{"formula": "AgBS2", "sg": "P21", "xc": "PBEsol", "remark": "without LO-TO splitting", "top zone-centre optical mode [cm-1]": 888}
{"formula": "ordered Mg₀.₂₅Zn₀.₇₅S₀.₅Se₀.₅", "sg": "#160", "case": "+1% [0001] uniaxial strain, lateral dimensions fixed", "xc": "r2SCAN", "remark": "without LO-TO splitting", "top zone-centre optical mode [cm-1]": 373}
{"formula": "AuCu₂Zn", "sg": "#123", "xc": "PET-OMat-S (machine-learned potential)", "remark": "without LO-TO splitting", "top zone-centre optical mode [cm-1]": 194}
{"formula": "ordered Ti₀.₈Zr₀.₂", "sg": "#87", "xc": "HSE06", "remark": "without LO-TO splitting", "top zone-centre optical mode [cm-1]": 241}
{"formula": "γ′-Ni3Al", "sg": "Pm-3m", "case": "+3.6% biaxial strain in the (110) plane, other dimensions held", "xc": "HSE06", "remark": "without LO-TO splitting", "top zone-centre optical mode [cm-1]": 302}
{"formula": "β-mercury(II) sulfide", "sg": "#216", "case": "shear strain of +3.6% between the [110] and [001] directions", "measured": "HgS (F-43m): highest zone-centre phonon = 177 cm⁻¹ (film, optical spectra)", "xc": "PBEsol", "remark": "without LO-TO splitting", "top zone-centre optical mode [cm-1]": 173}
{"formula": "Mg₁₄NiAlO₁₆", "sg": "#47", "xc": "r2SCAN+U", "remark": "without LO-TO splitting", "top zone-centre optical mode [cm-1]": 720}
{"formula": "Li₅GaS₄", "sg": "#11", "xc": "r2SCAN", "remark": "without LO-TO splitting", "top zone-centre optical mode [cm-1]": 445}